r²SCAN gives 6H-ZnSe a largest squared electromechanical coupling factor for thickness-shear vibration of 0.0 %, a maximum e_31,f of a clamped film of 0.03 C/m2 and a maximum piezoelectric energy-harvesting figure of merit (FOM) of 0.01 GPa.

GW (G0W0@r2SCAN) predicts that MnCN2 (R-3m) has a calculated direct band gap of 4.01 eV, a calculated band-gap energy (incl. SOC) of 3.68 eV, a Z_VBM of 0.74 and a Z factor at the conduction band edge of 0.75. In the lab, MnCN2 (R-3m) shows a band gap of 3.4 eV (powder, 295 K, N K-edge X-ray emission and absorption).

HSE06 + SOC predicts that holes in BiCu2AlSe4 (I-42m) has a peak thermoelectric power factor per relaxation time at 300 K of 15 ×10¹⁰ W/(m K² s), a peak thermoelectric power factor per relaxation time at 600 K of 36 ×10¹⁰ W/(m K² s) and a peak thermoelectric power factor per relaxation time at 900 K of 55 ×10¹⁰ W/(m K² s).

r2SCAN with HSE06 band edges gives a MoSi2 contact on AlAs(110) (remark: this method failed a lab check: a barrier's change between two contacts on one III–V crystal; this method failed a lab check: a barrier's change between two nitrides or other such compounds on Si or Ge) a Schottky barrier Φ_n of 0.92 eV and a Schottky barrier Φ_p of 1.07 eV.

HSE06 predicts that La6Ag5Al(010) (Cmmm) (8.0 Å thick) has an electron work function of 2.98 eV.

HSE06 + SOC predicts that AlSb (F-43m) has an intrinsic S at T = 900 K (DOS scattering model) of 352 μV K⁻¹.

r2SCAN+rVV10 gives C5H9N2O8Tm (C2221) (remark: 4f levels left out) a distance to the convex hull of 122 meV/atom and a ρ of 2.65 g/cc.

PBEsol predicts that FeRuNi2Au4 (P4mm) (superlattice period 2 + 2) has a mean atomic volume of 14.2 Å³/atom.

r²SCAN predicts that Os2Be17 (R-3m) has a ρ of 5.66 g/cc, an energy relative to the most stable decomposition products of 52 meV/atom, a cohesion energy of 4.40 eV per atom and a density of states at the Fermi energy of 0.17 per eV per atom. In experiments on Os2Be17 (phase not stated), the density is 5.27 g/cm³ (X-ray density).

MS-B86bl gives β-Sn (I41/amd) an electronic DOS in a window of about ±0.2 eV centered on the Fermi energy of 0.465 states/eV per atom and a Fermi-surface average of v_F of 12.98 10⁵ m/s.

r2SCAN+U shifted to the HSE06 gap predicts that lepidocrocite (FeO2H) (Cmcm) has a photon energy hν at the 1 per micron onset of direct absorption of 3.47 eV, a calculated optical absorption onset relative to E_g of 0.25 eV, a photon energy hν at the 10 per micron onset of direct absorption of 3.73 eV, an α_dir(589 nm) of 0.00 per μm and an ideal solar cell efficiency η (thickness L = 0.5 μm, direct absorption) of 1.7 %.

r²SCAN gives Ba2MnIr3O12 (R-3m) a bulk elastic modulus of 119 GPa.

r2SCAN+rVV10 predicts that CdI2-type MgI2 has an elastic stiffness constant C11 of 50.8 GPa, an elastic stiffness constant C12 of 14.7 GPa, an elastic stiffness constant C13 of 6.4 GPa, an elastic stiffness constant C33 of 22.1 GPa, an elastic stiffness constant C44 of 5.5 GPa and an elastic stiffness constant C14 of -1.3 GPa.

r2SCAN with HSE06 band edges predicts that a carbon dopant on an arsenic site in SrZn2As2 (P-3m1) (under the most favorable growth conditions for the defect) has a formation energy (E_F = E_g/2) of 2.41 eV.

HSE06 gives Zr3WN6(010) (Cmc21) (2 N termination above N, from the bulk band edges) a CBM depth below vacuum of 4.12 eV.

r²SCAN gives gamma-P3N5 (Imm2) a powder d_eff of 3.62 pm/V, a maximum SHG coefficient d for parallel pump and harmonic polarizations of 6.02 pm/V and a Miller's delta of 0.064 pm/V.

r²SCAN predicts that Pd2Si3 (P63/mmc) has a mean atomic volume of 15.7 Å³/atom.

r²SCAN predicts that a neutral Ag vacancy in Ag2B2SeS3 (C2) (Ag-rich) has a formation energy before geometry optimization of 0.69 eV.

r²SCAN gives Co10SnB3 (Fm-3m) a normalized volume derivative of the magnetic moment, (V/M)(dM/dV) of 1.33 and a K of 227 GPa.

r2SCAN+rVV10 gives AgGaIBr3 (P1) an EFG V_zz (Ag) of -2.17 ×10²¹ V/m², a η of the EFG at Ag of 0.32, an EFG V_zz (Ga) of 0.79 ×10²¹ V/m², a η of the EFG at Ga of 0.23, a magnitude of e²qQ/h at the Ga site of 3.27 MHz and a Ga NQR frequency ν_NQR (highest line) of 1.65 MHz.

r²SCAN predicts that ThNiIn (P-62m) has an orbital-resolved DOS at E_F for Th 6d (eV⁻¹ per Th atom) of 0.67, an orbital-resolved DOS at E_F for Th 5f (eV⁻¹ per Th atom) of 0.16, an orbital-resolved DOS at E_F for Ni 3d (eV⁻¹ per Ni atom) of 0.23, an orbital-resolved DOS at E_F for In 5s (eV⁻¹ per In atom) of 0.015 and an orbital-resolved DOS at E_F for In 5p (eV⁻¹ per In atom) of 0.28.

r2SCAN+D4 gives AlB2-type TaB2 (P6/mmm) a formation energy of -0.71 eV per atom. Experimentally, it has a formation enthalpy of -50.2 kcal/mol.

r2SCAN+rVV10 gives Cs2KTaTe4 (I-42m) an EFG V_zz (Te) of 3.16 ×10²¹ V/m² and a η of the EFG at Te of 0.32.

r²SCAN gives CaYPd2Si4 (Amm2) an EFG V_zz (Ca) of 1.44 ×10²¹ V/m², a η of the EFG at Ca of 0.19, a magnitude of e²qQ/h at the Ca site of 1.42 MHz, a Ca NQR frequency ν_NQR (highest line) of 0.303 MHz, an EFG V_zz (Y) of 4.55 ×10²¹ V/m² and a η of the EFG at Y of 0.36.

r2SCAN+U+rVV10 and HSE06 gives Cs3V2Cl9 (P63/mmc) a centre of the most intense infrared absorption band of 341 cm⁻¹, a highest infrared intensity among the vibrational modes of 1078 km/mol, a total infrared absorption intensity of 2036 km/mol and a wavenumber of the highest-lying longitudinal polar phonon of 374 cm⁻¹.

r2SCAN+SOC gives Zr2AgCu (P4mm) a mean atomic volume of 18.7 Å³/atom.

r2SCAN+U gives Ca5Mn4O9 (Cm) a specific heat c_v at 298 K of 0.673 J/(g K).

r²SCAN gives FeSbTe (P21/c) a resistivity–mean free path product along the worst axis of 145 ×10⁻¹⁶ Ω m².

r²SCAN gives Rh2ZnSi (Fm-3m) a ρ of 9.71 g/cc, an energy relative to the most stable decomposition products of 38 meV/atom, a cohesion energy of 4.95 eV per atom and a density of states at the Fermi energy of 0.32 per eV per atom.

r2SCAN with HSE06 band edges gives magnesium in an interstitial position in HfO2 (Pca21) (remark: further charges may be stable) a ZPL for capture of a valence-band hole (initial charge state +1) of 4.85 eV, a Franck–Condon relaxation energy on hole trapping by the +1 charge state of 1.30 eV, an average vibrational quantum for hole capture by a center of charge +1 of 56 meV, a lower bound on the electron–phonon coupling strength (Huang–Rhys S) for hole capture at defect charge +1 of 23.4, a classical energy barrier for hole capture by multiphonon emission at charge +1 of 2.42 eV and a PL peak position for radiative hole capture by the +1 charge state of 3.55 eV.

HSE06 gives a random alloy of YVxMn1−xO3 (x = 0.5) (Pnma) a calculated band-gap energy of 1.56 eV.

r2SCAN + SOC predicts that holes in KHgSb (P63/mmc) (remark: The undoped crystal's own electrons and holes change the coefficient by 10 μV/K or more up to 10¹⁸ per cm³ at 300 K, up to 10²⁰ at 600 K and up to 10²⁰ at 900 K, and the second set's often at heavier doping and lower temperature too. Those values, of which some even have their sign reversed, hang on the gap, and on giving electrons and holes the same relaxation time. r2SCAN usually makes a gap too narrow. HSE06 gives these bands a gap of 0.29 eV) has a thermopower S with 1e+18 carriers/cm³ at 300 K of 120 μV K⁻¹, a thermopower S with 1e+19 carriers/cm³ at 300 K of 313 μV K⁻¹, a thermopower S with 1e+20 carriers/cm³ at 300 K of 132 μV K⁻¹ and a thermopower S with 1e+21 carriers/cm³ at 300 K of 27 μV K⁻¹.